Computed values

Compound; Symmetry; Case; Method; Remark; Computed direct gap Eg,dir [eV]; experiment
3C-GaP; -; at a pressure of 8 GPa; GW (G₀W₀@PBE); -; 3.386; GaP (F-43m) at ambient pressure: smallest direct gap 2.78 eV (E0 end point of the alloy series)
Al4As3Sb; P3m1; -; GGA-PBEsol; -; 0.539; -
Rb2PtTe2; Immm; -; HSE06@PBE; -; 2.280; -
InGaN2; P3m1; -3% isotropic strain within the (0001) plane; GGA-PBE; -; 0.161; In0.5Ga0.5N (alloy, wurtzite, P63mc): band gap 1.75 eV (film, 295 K, optical absorption)
GaAl2P3; Imm2; -; HSE06@PBE; -; 2.634; -
rock-salt PbSe(001); -; 15.4 Å thick film; SCAN; -; 0.934; bulk PbSe (rocksalt, Fm-3m): smallest direct gap 0.29 eV (300 K, direct)
Sb2Te3; -; sheet, two layers, turned 180°, Te over Te; r2SCAN meta-GGA; -; 0.854; -
rock-salt CaS; -; uniaxial [001] strain of +2.4%; GW (G₀W₀@PBE); -; 4.964; unstrained CaS (NaCl structure, Fm-3m): smallest direct gap 5.34 eV (2 K, at X)
tetragonal PtS; -; -2% isotropic strain within the (001) plane; HSE06 hybrid DFT; -; 1.705; unstrained PtS (P42/mmc): optical gap 0.8 eV (298 K)
KScHf2O6; Amm2; -; GGA-PBE; -; 3.608; -
W2SSe3; Pmc21; sheet, 1 layer; HSE06@PBE; -; 2.134; -
2H-AlN; -; +0.5% isotropic strain within the (10-10) plane; HSE06+D3(BJ); -; 5.497; unstrained AlN (2H, P63mc): band gap 6.2 eV (300 K)
BAlP2(11-20); R3m; 7.0 Å thick film; GGA-PBE; -; 1.036; -
KO3Br(11-20); R3m; 17.8 Å thick film; GGA-PBEsol; -; 3.814; -
AgAlS2; P3m1; ε = +1.5% along [0001], all other strain components zero; HSE06@PBE; -; 2.806; unstrained AgAlS2 (I-42d): band gap 3.19 eV (single crystal, 300 K, thermoreflectance)
ZnSiN2; P3m1; at a pressure of 4.5 GPa; HSE06@PBE; -; 2.367; -
GaAlAs2; P-4m2; -; HSE06@PBE; -; 1.884; -
CdSb2O6; P-31m; using the PbSb2O6 cell parameters; AM05; -; 0.996; -
InAl2PAs2; I-4m2; biaxially strained by +1.5% in the (001) plane, cell otherwise fixed; DFT-LDA; -; 1.083; -
CsAu3S2; P-3m1; -; GGA-PBEsol; -; 1.935; -
InAlN2; R3m; -; GLLB-SC; -; 1.877; Al0.5In0.5N (alloy, wurtzite, P63mc): optical gap 2.56 eV (film, sputtered on sapphire, degenerate n-type 10^20-10^21 cm-3, Burstein-Moss shifted)
WTe2; -; sheet, two layers, turned 180°, Te over a hollow; HSE06@PBE; doubtful: the step to a band edge, which was taken from another method's bands, may not hold here; 1.572; -
B3 AlAs; -; at a pressure of 0.5 GPa; GW (G₀W₀@PBE); -; 3.014; AlAs (zincblende, F-43m) at ambient pressure: smallest direct gap 3.14 eV (300 K, transmission)
ZrNiSn half-Heusler; -; -; PBEsol0; -; 1.841; smallest direct gap 1.0 eV (half-Heusler, single crystal, optical reflectivity with Kramers-Kronig analysis)